DFT results

TaWMo<sub>2</sub>Si<sub>2</sub>Ge<sub>6</sub> (No. 44) by r²SCAN => average volume per atom 14.9 Å3/atom
wolframite-type NiWO<sub>4</sub>, (001) in-plane biaxial strain of +1% by GGA-PBEsol (remark: not the ground state) => net magnetic moment μ 0.33 Bohr magnetons per atom
Hf5ZrN6 (C2/m) by r²SCAN => average volume per atom 11.7 Å3/atom
TiTa2O6 (P42/mnm), at 300 K by r²SCAN+U => phonon thermal conductivity along the a axis 8.2 W/(m K), lattice thermal conductivity along [010] 8.2 W/(m K), lattice thermal conductivity κ<sub>l</sub> in the c direction 6.0 W/(m K)
CaBiGaO<sub>4</sub> (No. 63) by r²SCAN => electric field gradient V<sub>zz</sub> at Ca -3.14 ×10²¹ V/m², (V<sub>xx</sub> − V<sub>yy</sub>)/V<sub>zz</sub> at the Ca site 0.20, Ca NQCC (absolute value) 3.10 MHz, frequency of the uppermost Ca NQR line 0.661 MHz, electric field gradient V<sub>zz</sub> at Bi 29.9 ×10²¹ V/m², (V<sub>xx</sub> − V<sub>yy</sub>)/V<sub>zz</sub> at the Bi site 0.61
Cs2SrCdSb2 (Pmc21) by r²SCAN+rVV10 => Cs 5p PDOS per atom integrated over occupied states 5.9, DOS-weighted average of E − E<sub>VBM</sub> over occupied Cs 5p states -10.04 eV, Cd 4d PDOS per atom integrated over occupied states 10, DOS-weighted average of E − E<sub>VBM</sub> over occupied Cd 4d states -8.69 eV, Sb 5s PDOS per atom integrated over occupied states 1.8, DOS-weighted average of E − E<sub>VBM</sub> over occupied Sb 5s states -8.21 eV
RbHgTaBr<sub>6</sub> (No. 163) by r²SCAN+rVV10 => Ta NQCC (absolute value) 184 MHz, frequency of the uppermost Ta NQR line 39.5 MHz, electric field gradient V<sub>zz</sub> at Br 19.4 ×10²¹ V/m², (V<sub>xx</sub> − V<sub>yy</sub>)/V<sub>zz</sub> at the Br site 0.11, Br NQCC (absolute value) 145 MHz, frequency of the uppermost Br NQR line 72.5 MHz
Li2SbPO2F6 (P1) by r²SCAN => theoretical lowest direct bandgap 5.23 eV, theoretical E<sub>g</sub>^SOC 5.09 eV
MgGeSe<sub>2</sub> (No. 164), hole transport by r²SCAN with spin–orbit coupling (remark: The undoped crystal's own electrons and holes change the coefficient by 10 μV/K or more up to 10¹⁸ per cm³ at 900 K, and the second set's often at heavier doping and lower temperature too. Those values hang on the gap, and on giving electrons and holes the same relaxation time. r2SCAN usually makes a gap too narrow. HSE06 gives these bands a gap of 1.33 eV) => peak relaxation-time-normalized power factor at room temperature 16 ×10¹⁰ W/(m K² s), peak relaxation-time-normalized power factor at 600 K 38 ×10¹⁰ W/(m K² s), peak relaxation-time-normalized power factor at 900 K 62 ×10¹⁰ W/(m K² s)
LiNb<sub>10</sub>O<sub>18</sub> (No. 14), neutral Va<sub>Li</sub>, Li-rich conditions by r²SCAN (remark: Another defect let the crystal relax to a form that is 18 meV per atom lower, so the crystal is unstable at 0 K, and these numbers are for the undistorted form) => defect formation enthalpy ΔH<sub>f</sub> 0.94 eV
CeMg<sub>2</sub>H<sub>7</sub> (No. 92) by r²SCAN => m*<sub>DOS</sub> (electrons) 15 m₀, N<sub>c</sub> at room temperature 1.4e+21 cm⁻³, energy separation to the next conduction band of the same spin 0.00 eV, energy separation to the opposite-spin conduction band minimum 0.33 eV, hole eff. mass 21 m₀, hole density-of-states effective mass 8.1 m₀
ErVO4 (I41/amd) by r²SCAN => stiffness matrix element C<sub>11</sub> 274 GPa, stiffness matrix element C<sub>12</sub> 54.9 GPa, stiffness matrix element C<sub>13</sub> 93.5 GPa, stiffness matrix element C<sub>33</sub> 336 GPa, stiffness matrix element C<sub>44</sub> 51.3 GPa, stiffness matrix element C<sub>66</sub> 21.0 GPa [experiment: C11 = 256.6 GPa (Brillouin scattering), C12 = 53 GPa (Brillouin scattering), C13 = 79 GPa (Brillouin scattering), C33 = 313 GPa (Brillouin scattering), C44 = 50.1 GPa (Brillouin scattering), C66 = 17.7 GPa (Brillouin scattering)]
vulcanite CuTe by DFT-LDA => enthalpy of formation -0.04 eV atom⁻¹ [experiment: formation enthalpy = -23.5 kJ/mol (at 298 K, from the electromotive force of cells)]
SrLa2Pt (R-3m) by r²SCAN => magnetic moment on the strontium atom 0.16 Bohr magnetons
Sr<sub>2</sub>UNpO<sub>6</sub> (No. 14) by r²SCAN+U => valence band effective density of states N<sub>v</sub> at room temperature 1.4e+20 cm⁻³, energy offset ΔE to the next same-spin valence band 0.02 eV, magnitude of the VBM offset between spin channels 2.83 eV
SrCO3 (R3m), -0.75% biaxial strain in the (11-20) plane by HSE => theoretical smallest direct gap 6.513 eV, E(ε) − E(0) 0.739 meV atom⁻¹, ⟨σ<sub>∥</sub>⟩ (tension positive) -0.845 GPa
TaWSe<sub>2</sub>Te<sub>2</sub> (No. 187) by vdW-DF-cx => D(E) averaged from about 0.2 eV below to about 0.2 eV above E<sub>F</sub> 0.746 states/eV per atom
Mg6AuGa2 (Immm) by r²SCAN => Au 5d PDOS at E<sub>F</sub> (states/eV/Au atom) 0.018, Ga 4s PDOS at E<sub>F</sub> (states/eV/Ga atom) 0.051, Ga 4p PDOS at E<sub>F</sub> (states/eV/Ga atom) 0.82
Ni<sub>2</sub>Pd<sub>3</sub>Cu<sub>3</sub> (No. 71) by r²SCAN with spin–orbit coupling => orbital moment of Ni for a-axis magnetisation 0.069 Bohr magnetons, m<sub>orb</sub>(Ni) for M ∥ b 0.080 Bohr magnetons
ULa2Cs3S6 (C2/m) by r²SCAN+rVV10 => electron effective mass m* 0.55 m₀
K4RhSbCl12 (P4/mmm) by r²SCAN+rVV10 => Sb 5p PDOS per atom integrated over occupied states 2.2, Cl 3p PDOS per atom integrated over occupied states 5.5, DOS-weighted average of E − E<sub>VBM</sub> over occupied Cl 3p states -3.01 eV
Mn<sub>4</sub>CoIr<sub>7</sub>Al<sub>4</sub> (No. 215) by r²SCAN => theoretical bandgap energy 0.00 eV
SmAlGe (No. 109) by HSE => S (undoped, τ ∝ 1/DOS, 300 K) 3 uV/K, S (undoped, τ ∝ 1/DOS, 600 K) 12 uV/K, S (undoped, τ ∝ 1/DOS, 900 K) 16 uV/K
BaAuGaGe<sub>2</sub> (No. 119) by r²SCAN => electric field gradient V<sub>zz</sub> at Ba 0.83 ×10²¹ V/m², (V<sub>xx</sub> − V<sub>yy</sub>)/V<sub>zz</sub> at the Ba site 0.00, Ba NQCC (absolute value) 4.74 MHz, frequency of the uppermost Ba NQR line 2.37 MHz, electric field gradient V<sub>zz</sub> at Ga -6.45 ×10²¹ V/m², (V<sub>xx</sub> − V<sub>yy</sub>)/V<sub>zz</sub> at the Ga site 0.00